First-principles data

orthorhombic IrF4 (iridium(IV) fluoride) (Fdd2, no. 43), under 5 GPa by r2SCAN meta-GGA => computed E_gap 0.2 eV
a-SiB0.099 (mass density 2.336 g cm⁻³) by r2SCAN+rVV10 (remark: a learned potential made the glass) => harmonic vibrational heat capacity per unit mass at 500 K 0.860 J g⁻¹ K⁻¹, harmonic vibrational heat capacity per unit mass at 600 K 0.882 J g⁻¹ K⁻¹
tetragonal ZnAs2 (zinc diarsenide) (I4122, no. 98) by HSE06 hybrid DFT => computed lowest direct bandgap 1.491 eV; vs lab value: ZnAs2 (monoclinic, P21/c): band gap = 1.05 eV (exciton optical spectroscopy)
orthorhombic AlFeO3 (aluminum iron oxide) (Amm2, no. 38) by r2SCAN meta-GGA (remark: not the ground state; doubtful) => frequency of the lowest Γ-point optical mode (negative values denote imaginary frequencies) 218.0 cm⁻¹
trigonal BaAlSiH (P3m1, no. 156) by r2SCAN meta-GGA => hull distance 0.0 meV per atom, cohesive energy 3.70 eV/atom, mass per unit volume 3.78 g/cm3
orthorhombic NbV2P (niobium vanadium phosphide) (Cmcm, no. 63) by r2SCAN meta-GGA => elastic tensor component C11 340 GPa, elastic tensor component C12 144 GPa, elastic tensor component C13 149 GPa, elastic tensor component C22 369 GPa, elastic tensor component C23 139 GPa, elastic tensor component C33 356 GPa
monolayer MoS2 contacted by Pt(111) by r2SCAN+rVV10 => work of separation without relaxation 1.10 J m⁻², interlayer distance 2.39 angstrom, work function Φ of the contact 5.85 eV, change in vacuum level upon adsorption of the 2D material -0.760 eV
trigonal LiTlRuCl6 (lithium thallium ruthenium chloride) (P312, no. 149) by r2SCAN+rVV10 => mean net atomic charge of Li from Bader analysis 0.91 e, mean net atomic charge of Tl from Bader analysis 0.82 e, mean net atomic charge of Ru from Bader analysis 1.42 e, mean net atomic charge of Cl from Bader analysis -0.52 e
rhombohedral Sr3V2O8 (strontium orthovanadate) (R-3m, no. 166), face: (0 0 1) by a learned potential, on slabs that it relaxed and DFT didn't => average surface energy of the equilibrium crystal shape from slabs relaxed with a machine-learned potential rather than DFT 0.80 J m⁻², relative area of the predominant {hkl} family on the equilibrium crystal shape (ECS), from MLIP-optimized slabs without DFT reoptimization 48 %, equilibrium morphology flatness from MLFF-optimised slabs without DFT re-optimisation 1.085, elongation of the equilibrium crystal shape from slabs relaxed with a machine-learned potential rather than DFT 1, Wulff shape sphericity (MLIP-relaxed slabs, no DFT relaxation) 0.94, Wulff area fraction of {001} from slabs relaxed with a machine-learned potential and not with DFT 3 %
cubic intermetallic CaLa3Bi4 (Pm-3m, no. 221) by r2SCAN+rVV10 => electric field gradient Vzz at Ca 0.00 ×10²¹ V/m², electric field gradient Vzz at La -0.43 ×10²¹ V/m², ηQ(La) 0.00, absolute value of the nuclear quadrupole coupling constant of lanthanum 2.15 MHz, frequency of the uppermost La NQR line 0.461 MHz
antiperovskite Ca3BiN (Pm-3m), (100) surface, ending in half a plane of Ca2N over CaBi, from the bulk band edges by r2SCAN meta-GGA => VBM depth below vacuum 2.2 eV
C8H14Cl2N10 (P-1) by r2SCAN+rVV10 => mean atomic volume 9 Å³ per atom; vs lab value: volume = 9.63 Å³/atom (293 K, diffraction)
monoclinic WO2(SeO3) (Cc, no. 9) by r2SCAN meta-GGA => elastic tensor component C11 66.3 GPa, elastic tensor component C12 19.3 GPa, elastic tensor component C13 49.7 GPa, elastic tensor component C22 67.7 GPa, elastic tensor component C23 13.7 GPa, elastic tensor component C33 210 GPa
Cu2Se3O6 (P-1) by HSE06 hybrid DFT => computed E_gap 0.7 eV
monoclinic Pd2P2O7 (palladium(II) diphosphate) (C2/c, no. 15), n-type carriers by r2SCAN + SOC (remark: The undoped crystal's own electrons and holes change the coefficient by 10 μV/K or more up to 10¹⁸ per cm³ at 900 K, and the second set's often at heavier doping and lower temperature too. Those values hang on the gap, and on giving electrons and holes the same relaxation time. r2SCAN usually makes a gap too narrow. HSE06 gives these bands a gap of 2.85 eV) => maximum S²σ/τ at 300 K for abs(S) ≥ 100 μV/K 12 ×10¹⁰ W/(m K² s)
orthorhombic Zr5Ge2As2 (Cmce, no. 64) by r2SCAN meta-GGA => formation energy -1.1 eV/atom
tetragonal intermetallic PtIn2 (I4/mcm, no. 140), using the RhIn2 cell parameters by r2SCAN meta-GGA => N(E) within ~0.4 eV of EF 0.426 states/eV per atom
rhombohedral intermetallic SrAg3 (R-3m, no. 166) by SOGGA => N(E) within ~0.2 eV of EF 0.362 states/eV per atom, average vF 8.470 10⁵ m/s
delafossite YCuO2 (R-3m), -2% biaxial strain in the (11-20) plane by r2SCAN meta-GGA => frequency of the lowest Γ-point optical mode (negative values denote imaginary frequencies) 123.7 cm⁻¹, ⟨ε∞⟩ 4.702, n_avg (long-wavelength limit, mean over directions) 2.168
tetragonal intermetallic Ti4NbMn5 (P4/mmm, no. 123) by r2SCAN meta-GGA => density of states at the Fermi energy 0.75 per eV per atom
monoclinic Sr2CaAl2P4 (strontium calcium aluminum phosphide) (C2/m, no. 12), absolute temperature 600 K by r2SCAN meta-GGA => frequency below which phonons contribute 50% of κL 66 cm⁻¹, frequency below which phonons contribute 90% of κL 210 cm⁻¹
La3TaO7 (P-1) by r2SCAN meta-GGA => distance between the nearest tantalum and oxygen atoms 1.98 angstrom, distance between the nearest lanthanum and oxygen atoms 2.32 angstrom
C18H15N3O4 (P-1) by r2SCAN+rVV10 => mean net atomic charge of C from Bader analysis 0.29 e, mean net atomic charge of H from Bader analysis 0.08 e, mean net atomic charge of O from Bader analysis -1.20 e, mean net atomic charge of N from Bader analysis -0.54 e
chalcopyrite cadmium tin diphosphide, P(i), under the most favorable growth conditions for the defect by r2SCAN+rVV10 with HSE06 band edges => defect formation energy ΔHD,q (q = +3, EF = EV) 2.23 eV, defect formation energy ΔHD,q (q = +2, EF = EV) 1.87 eV, defect formation energy ΔHD,q (q = +1, EF = EV) 1.74 eV, defect formation energy ΔHD,q (q = 0, EF = EV) 2.65 eV, defect formation energy ΔHD,q (q = -1, EF = EV) 3.78 eV
CaPdIn4 (Cmcm) by r2SCAN+rVV10 => bulk elastic modulus 65 GPa
tetragonal intermetallic HfZrIn (P4/nmm, no. 129) by GGA-PBEsol => formation energy -0.2 eV/atom
monoclinic Cu2Ga2Te3S(101) surface (C2, no. 5) by r2SCAN+rVV10 => specific surface energy 0.5 J m⁻²
InGeO3 (C2/c), electrons by r2SCAN + SOC => S (600 K, doping 1e+18 cm⁻³) -718 μV/K, S (600 K, doping 1e+19 cm⁻³) -520 μV/K, S (600 K, doping 1e+20 cm⁻³) -322 μV/K, S (600 K, doping 1e+21 cm⁻³) -135 μV/K
Zr3Cu4Si2/diamond(110) Schottky contact by r2SCAN meta-GGA => energy per unit interface area 4.10 J m⁻²
orthorhombic Ca6InSi2 (calcium indium silicide) (Immm, no. 71) by r2SCAN meta-GGA => mean net atomic charge of Ca from Bader analysis 1.24 e, mean net atomic charge of In from Bader analysis -2.52 e, mean net atomic charge of Si from Bader analysis -2.15 e
tetragonal Ag2CuAsSe4 (I-4, no. 82), hole carriers by r2SCAN + SOC (remark: The undoped crystal's own electrons and holes change the coefficient by 10 μV/K or more up to 10¹⁹ per cm³ at 300 K, up to 10²⁰ at 600 K and up to 10²⁰ at 900 K, and the second set's often at heavier doping and lower temperature too. Those values, of which some even have their sign reversed, hang on the gap, and on giving electrons and holes the same relaxation time. r2SCAN can close a real gap. HSE06 gives these bands a gap of 0.41 eV) => maximum S²σ/τ at 300 K for abs(S) ≥ 100 μV/K 10 ×10¹⁰ W/(m K² s)
orthorhombic PtGeSe (Pca21, no. 29) by r2SCAN meta-GGA => Ge rms vibrational amplitude per axis at 0 K 3.6 pm, Ge rms vibrational amplitude per axis at 300 K 6.5 pm, Se rms vibrational amplitude per axis at 0 K 3.5 pm, Se rms vibrational amplitude per axis at 300 K 6.3 pm, Pt rms vibrational amplitude per axis at 0 K 2.7 pm, Pt rms vibrational amplitude per axis at 300 K 5.8 pm